r2SCAN run on Cs2CuScBr6 [Fm-3m] finished: theoretical least direct gap = 2.09 eV
LDA run on Li₂PdAl [F-43m] finished: volume = 13.3 Å³/atom; vs experiment: volume 13.72 Å³/atom (diffraction)
PBEsol run on TiRh₃ [Pm-3m], cell parameters taken from HfRh₃ finished: density of states within about 0.2 eV of the Fermi level = 1.025 states/eV per atom, mean Fermi velocity = 3.716 10⁵ m/s
GW (G0W0 from PBEsol) run on 2H-MoSSe [P6₃mc], (0001) in-plane biaxial strain of +2% finished: theoretical smallest direct gap = 1.802 eV
r2SCAN run on ordered Ba₀.₅Ca₁.₅SiO₄ [P-3m1] finished: volume = 13.7 Å³/atom
r2SCAN run on Rb2TlAgBr6 [Fm-3m] finished: density = 4.70 g/cm³, energy above competing phases = -2 meV/atom, cohesive energy = 2.61 eV/atom, states at Fermi level = 0.14 per eV per atom
PBEsol run on CoAlSb [F-43m] finished: theoretical band gap = 0.00 eV
VASP (PBEsol with hybrid band edges) run on beryllium-doped Cu₂O with a dopant concentration of 10^18.5 cm⁻³, grown at 900 °C and anion share 1 finished: log10 of the compensating charge per cm³ = 19.35
r2SCAN run on NbMoCN [P3m1] finished: phonon-limited resistivity at 300 K = 22.0 μΩ cm
GFN1-xTB (tight binding) run on 3C-silicon carbide, uniaxial strain ε = -2.4% along [110] finished: theoretical smallest direct gap = 3.700 eV; vs experiment: unstrained SiC (3C, F-43m): smallest direct gap 6.0 eV (298 K)
r2SCAN run on 2H-LiTaSe₂ [P6₃/mmc] finished: electronic permittivity = 11.96, lowest optical vibration at Γ = 39 cm⁻¹, highest vibration at Γ, with the longitudinal shift = 399 cm⁻¹
r2SCAN run on CaGe2O5 [Pbam] finished: density = 5.08 g/cm³, energy above competing phases = -12 meV/atom, cohesive energy = 5.29 eV/atom; vs experiment: CaGe2O5 (phase not stated): density 4.86 g/cm³
r2SCAN run on AlSbO4 [P2/c] finished: density = 5.89 g/cm³, cohesive energy = 5.22 eV/atom
PBE run on TaFeB [P-62m], non-spin-polarized finished: bulk modulus = 291 GPa
PBEsol run on CsKPdCl₄ [Imma] finished: energy of mixing from Cs2PdCl4 and K2PdCl4 in the P4/mmm structure = 8.134 meV/atom
HSE06 run on Hg₂BOF₃ [Pnma] finished: theoretical band gap = 3.25 eV
PBE run on LaLuS₃ [Pnma] finished: density = 5.83 g/cm³, energy above competing phases = 26 meV/atom, cohesive energy = 5.62 eV/atom
HSE06 with spin-orbit coupling run on BiBrF2 [Aem2] finished: Rashba coefficient of the valence edge in HSE06 = 0.09 eV Å, overall share of the conduction edge's spins on one axis in HSE06 = 97 %, excess of the least direct gap over the band gap with spin-orbit coupling in HSE06 = 0.29 eV, overall share of the valence edge's spins on one axis in HSE06 = 100 %, valley splitting of the valence edge in HSE06 = 0.000 meV
r2SCAN run on CdGaBO₄ [I-4] finished: density = 5.31 g/cm³
r2SCAN run on LaCd₂SbO₆ [P-1] finished: energy of formation = -2.07 eV/atom
PBE run on trogtalite (cobalt diselenide) finished: density of states within about 0.4 eV of the Fermi level = 0.752 states/eV per atom
PET-OMat-S+D3(BJ) (machine-learned potential) run on AlCl3 [C2/m], sheet, 3 layers finished: cleavage energy = 0.20 J/m2
r2SCAN+U run on Ac₂MgVO₆ [R-3] finished: density = 8.33 g/cm³, energy above competing phases = -48 meV/atom
PBEsol run on Hf2Si [I4/mcm], compare: elements finished: volume in PBEsol = 18.16 Å³ per atom, formation energy in PBEsol = -0.796 eV per atom; vs experiment: formation enthalpy -190 kJ/mol (298 K)
r2SCAN+rVV10 run on GdAg₂ [I4/mmm] finished: volume = 21.3 Å³/atom; vs experiment: volume 21.84 Å³/atom (diffraction)
AMSET (r2SCAN's bands fitted to HSE06's, with spin-orbit coupling) run on YHSe [P-6m2] finished: mobility of holes at 300 K by AMSET = 230 cm²/(V s), peak power factor with holes at 300 K by AMSET = 8.2 μW/(cm K²), Seebeck coefficient with 10¹⁹ holes per cm³ at 300 K by AMSET = 151 μV/K, conductivity with 10¹⁹ holes per cm³ at 300 K by AMSET = 338 S/cm, peak figure of merit with holes at 300 K for an assumed lattice = 0.19, mobility of holes at 300 K by AMSET along the second-best axis = 315 cm²/(V s)
r2SCAN run on bcc tantalum, (001) in-plane biaxial strain of +1% finished: volume = 18.2 Å³/atom; vs experiment: unstrained Ta (Im-3m): volume 18.01 Å³/atom (diffraction)
PBE run on LuIn3 [Pm-3m] finished: density of states within about 0.2 eV of the Fermi level = 0.423 states/eV per atom
PBEsol run on BaBeP [P-6m2], wavelength: 800, thickness: 10 finished: chroma C* = 15, share of sunlight that a flat surface absorbs = 60 %, transmittance of daylight through a film 10 nm thick = 50 %, width of the hyperbolic range of photon energy = 0.13 eV, contrast of the reflectance between polarisations at 800 nm = 16 points
HSE06 run on Tl₂CuTaSe₄ [Fddd] finished: theoretical band gap = 2.18 eV
PBEsol run on InGaN2 [R3m], +3% uniaxial strain along [0001] finished: lattice constant a = 3.324 Å, lattice constant c = 17.02 Å, density = 6.499 g/cm³, mean distance to the nearest neighbour = 2.009 Å, shortest distance from Ga to its first shell of neighbours = 1.948 Å, longest distance from Ga to its first shell of neighbours = 2.024 Å
r2SCAN run on CeThAsTe₂ [Cmcm] finished: density = 7.13 g/cm³, cohesive energy = 5.01 eV/atom